orthorhombic BaCu2SiSe4 (#23), uniaxial [100] strain of +1.6% | GLLB-SC | computed smallest direct gap 2.257 eV; vs measured: unstrained BaCu2SiSe4 (P3221): band gap = 2.62 eV (powder)
hexagonal Sc5Ge3 (#193), (10-12) surface plane | r2SCAN | adsorption energy of whole CH4 in r2SCAN -0.24 eV
monoclinic Rb2BiHBr6 (#8) | r2SCAN+rVV10 | mean Bader basin volume (Rb) 30.4 Å³ | mean Bader basin volume (Bi) 22.2 Å³ | mean Bader basin volume (H) 3.8 Å³ | mean Bader basin volume (Br) 40.1 Å³
monoclinic CuGe2As3 (#9) | r2SCAN+rVV10 | formation energy -0.06 eV/atom
Cs2AmO2F4 (C2/m) | r2SCAN | effective density of valence states at 300 K 1e+21 per cm³ | distance to the next valence band of its spin 0.08 eV | distance to the valence top of the other spin 0.58 eV
cubic Cs4PaU3O12 (#229) | HSE06 | computed band gap 3.79 eV
silicon carbide (111)A (F-43m)/boron phosphide (111)B heterostructure, coincidence cell 4 | r2SCAN+rVV10 (remark: not checked against measurements) | valence offset (film less substrate) -1.11 eV | conduction offset (film less substrate) -0.80 eV
CrN (Pmmn) | r2SCAN | states at the Fermi level 0.39 per eV per atom
monoclinic Zr8Co2Ni (#12) | r2SCAN | quadrupole coupling size (Ni) 9.60 MHz | highest NQR line (Ni) 5.12 MHz
hexagonal YInO3 (#185), In/Y site exchange, charge: 0 | r2SCAN | energy to exchange two nearby atoms 1.07 eV
monoclinic Na2Ni(AsO4)(CO3) (#11) | r2SCAN+U shifted to the HSE06 gap | computed onset above band gap 0.40 eV | onset of direct absorption at 10 per μm 1.78 eV | direct absorption at 589 nm 17 per μm | efficiency of an ideal solar cell 0.5 μm thick by direct absorption 19.9 %
orthorhombic Mn5Ge2 (#72) | r2SCAN | mean Bader charge (Mn) 0.42 e | mean Bader charge (Ge) -1.04 e
rhombohedral BaMg2Cu (#160) | PBEsol | lowest optical phonon at the zone centre (negative if imaginary) 70.92 cm⁻¹ | resistivity from phonons at 300 K (in the basal plane) 23.63 μΩ cm | resistivity from phonons at 300 K (along c) 65.88 μΩ cm | electron-phonon coupling constant λ 0.491 | electrons' mean free path at 300 K 5.466 nm
rhombohedral EuCuF6 (#148) | r2SCAN | hole mass (in the ab plane) 23 m_e | hole mass (along c) 16 m_e
monoclinic CdGeAsP (#9), oxygen substituting for phosphorus (O_P) | HSE06 (remark: further charges may be stable) | transition level above valence band (+1/-1) 0.64 eV | transition level below conduction band (+1/-1) 0.39 eV
LaMg4 (I4/m) | r2SCAN | absorption of a small sphere in water (400 to 700 nm) 20 μm²/μm³ | absorption of a small sphere in water (700 to 1350 nm) 3.7 μm²/μm³
trigonal MgCd2Zn5Te8 (#156) | PBEsol (remark: doubtful: two programs disagree under PBEsol) | hole mass (harmonic mean over directions) 0.259 m_e
tetragonal Pb4MnSe2Te3 (#107) | PBEsol (remark: not the ground state) | net magnetic moment 0.50 μB/atom
monoclinic BaLaCuTe3 (#11) | r2SCAN+rVV10 | mean Bader basin volume (Ba) 28.6 Å³ | mean Bader basin volume (La) 23.3 Å³ | mean Bader basin volume (Cu) 16.4 Å³ | mean Bader basin volume (Te) 45.3 Å³
In4GaTe5 (Cmcm), (001) surface | r2SCAN+rVV10 | surface energy 0.12 J/m2
trigonal Al4O (#156) | r2SCAN+rVV10 | computed band gap 0.00 eV
rhombohedral CdAlAsSe (#160) | r2SCAN+rVV10 and r2SCAN | strongest Raman line 50 cm-1 | strongest Raman line percent of area 45 | strongest Raman line efficiency 500 ×10⁻⁹ per cm per sr | total Raman efficiency 1100 ×10⁻⁹ per cm per sr | mean electronic permittivity 7.42
pyrochlore Y2Ti2O7 (Fd-3m), electrons | r2SCAN with spin–orbit coupling | highest power factor over relaxation time (300 K) 12 ×10¹⁰ W/(m K² s) | highest power factor over relaxation time (600 K) 29 ×10¹⁰ W/(m K² s) | highest power factor over relaxation time (900 K) 34 ×10¹⁰ W/(m K² s)
orthorhombic Cu2MnF8 (#42) | r2SCAN+U | energy above hull 99 meV/atom | density 4.63 g/cm³